Simulation summary

r2SCAN shifted to the HSE06 gap predicts that Cs1 Nd1 O7 Ta2 (P4/mmm) has a refractive index at long wavelengths of 1.96, an electronic permittivity of 3.84, a refractive index at 589 nm of 2.00, a birefringence at long wavelengths of 0.052, a birefringence at 589 nm of 0.051 and a Abbe number of 38. r2SCAN with HSE06 band edges predicts that the point defect K_Ba in Ba3 O12 Sr1 W2 Zn2 (R3m) (site at 0 0 0.25, multiplicity 3, Wyckoff letter a) has a zero phonon line (electron capture at charge 0) of 3.74 eV, a relaxation energy (electron capture at charge 0) of 1.30 eV, a mean phonon energy (electron capture at charge 0) of 50 meV, a lower bound on the Huang Rhys factor (electron capture at charge 0) of 25.7, a classical barrier to nonradiative capture (electron capture at charge 0) of 1.15 eV and an emission peak if radiative (electron capture at charge 0) of 2.44 eV. HISS+SOC gives Bi2 Mg1 O6 (P4_2/mnm) a computed smallest direct gap of 2.115 eV. When it is measured, the optical gap is 1.8 eV (diffuse reflectance). r2SCAN+rVV10 gives Cmcm Pd3S(001) on I222 Ag2BaSnS4(100) a shortest distance across of 2.29 Å. DFT (r2SCAN) gives Ba3Pt2Zn2 (Immm) a bulk modulus of 39 GPa. DFT (r2SCAN) predicts that ScRhPt2 (P4/mmm) has a volume of 15.4 Å³/atom. PET-MAD-S 1.6 (machine-learned potential) gives As1 Ge2 Ti3 Zr3 (P-62m) (+2% (0001) biaxial strain) a lowest optical phonon at the zone centre (negative if imaginary) of 113.1 cm⁻¹. hybrid DFT (HSE06) predicts that Al1 Ga1 S3 (Cc) has a computed band gap of 3.45 eV. r2SCAN+rVV10 predicts that Sc2O3(110) (bixbyite structure) with an Os(0001) overlayer has a spacing of 1.83 Å. BLYP gives B4 Mn1 (P2_1/c) a lattice constant a of 5.535 Å, a lattice constant b of 5.359 Å, a lattice constant c of 5.562 Å and a cell angle β of 115.20 degrees. In the lab, it shows a = 5.896, b = 5.367, c = 5.503 Å (monoclinic, P2_1/c setting, powder XRD, on the paper's own axes). r2SCANh gives Cu4 S3 Zn1 (C2) an energy of formation of -0.41 eV/atom. DFT (r2SCAN) predicts that V2CrRh (P4/mmm) has a site moments (V) of 1.14 μB, a site moments (Cr) of -1.50 μB and a site moments (Rh) of 0.06 μB. DFT (PBEsol) gives a neutral Ga vacancy (site 2 of 2) in InGa6P7 (R3) (28-atom cell, from the pure elements) (remark: doubtful) a defect formation energy of 4.36 eV. GW (G0W0 from r2SCAN) gives Cr1 F6 Mo1 (R-3) a computed least direct gap of 5.33 eV, a computed band gap with spin-orbit coupling of 4.42 eV, a distance between the two spins' valence tops of 1.09 eV, a distance between the two spins' conduction bottoms of 0.80 eV, a quasiparticle weight at valence top of 0.76 and a quasiparticle weight at conduction bottom of 0.72. MEAM (force field) predicts that rock-salt NbC (+2.25% [111] uniaxial strain) has a lowest optical phonon at the zone centre (negative if imaginary) of 505.1 cm⁻¹. DFT (r2SCAN) predicts that Ni1 P4 V3 (Pm) has an electrons per atom (filled shells, V 3d) of 4.0, a band centre from the Fermi level (filled shells, V 3d) of -2.22 eV, an electrons per atom (filled shells, Ni 3d) of 8.8, a band centre from the Fermi level (filled shells, Ni 3d) of -2.68 eV, an electrons per atom (filled shells, P 3p) of 3.7 and a band centre from the Fermi level (filled shells, P 3p) of -4.23 eV. DFT (r2SCAN) gives B1 Ca2 Ni6 Si1 (R-3m) an interband ε2 (3 eV) of 8.8 and an interband ε2 (5 eV) of 4.8. r2SCANh gives Na1 Sb1 Te2 (R-3m) a computed band gap of 1.35 eV. As measured, Na1 Sb1 Te2 (alloy, Fm-3m) has a band gap of 0.47 eV. PBEsol+D3 gives C2H4Bi4 (Cc) a computed band gap of 0.49 eV. DFT (r2SCAN) predicts that Al2 As2 O7 Sr1 (R32) has a largest shear thickness coupling k2 of 3.9 %, a largest clamped film e31f of 0.47 C/m² and a largest harvesting figure of 3.2 GPa. TPSS gives As2 Mg6 Mn1 (P-62m) a net moment of 0.42 μB/atom. DFT (r2SCAN) gives Sr3Mg3Sn8 (Immm) a colour CIELAB (L*) of 83, a colour CIELAB (a*) of -1, a colour CIELAB (b*) of 1 and a colour CIELAB (C*) of 1. r2SCAN+rVV10 predicts that face-centered cubic Pd(110) on top of orthorhombic Pt2Ge3(100) has a work of separation of 3.74 J/m², a shortest distance across of 2.33 Å and a contact potential of 0.0587 eV. DFT (r2SCAN) predicts that Ag1 Ni2 V1 (P4/mmm) has an energy of formation of 0.05 eV/atom. hybrid DFT (HSE06) gives H1 I1 O1 Pb1 (Pnma) a computed least direct gap of 3.77 eV. r2SCAN shifted to the HSE06 gap predicts that K3Cm(PO4)2 (P2_1/m) has an onset of direct absorption at 1 per μm of 6.86 eV, a computed onset above band gap of 0.16 eV, an onset of direct absorption at 10 per μm of 8.16 eV, a direct absorption at 589 nm of 0.00 per μm and an efficiency of an ideal solar cell 0.5 μm thick by direct absorption of 0.0 %. r2SCAN+rVV10 gives C4H16Br3CeO4 (P-1) a site moments (Ce) of 0.96 μB. r2SCAN+rVV10 and r2SCAN gives Ba1 Sr3 Te4 (Pm-3m) a mean longitudinal polar phonon of 19 meV. DFT (r2SCAN) predicts that As4 Nb5 Ni4 (I4/m) has a mean Bader basin volume (Nb) of 14.9 Å³, a mean Bader basin volume (Ni) of 11.5 Å³ and a mean Bader basin volume (As) of 16.9 Å³. r2SCAN+U gives CeCrSbO6 (P-31c) an electrons per atom (filled shells, Ce 5d) of 1.3, a band centre from the valence band top (filled shells, Ce 5d) of -3.82 eV, an electrons per atom (filled shells, Ce 4f) of 0.8, a band centre from the valence band top (filled shells, Ce 4f) of -2.11 eV, an electrons per atom (filled shells, Cr 3d) of 4.0 and a band centre from the valence band top (filled shells, Cr 3d) of -1.99 eV. r2SCAN+SOC gives the (100) surface of Zr2Rh2Ag (P4/mbm) (3.7 Å film) a work function of 3.91 eV. GLLB-SC gives wurtzite BAs (P63mc) a computed band gap of 1.64 eV. In the lab, BAs (cubic (zinc blende), F-43m) shows a band gap of 1.82 eV (single crystal, 300 K, UV-visible absorption).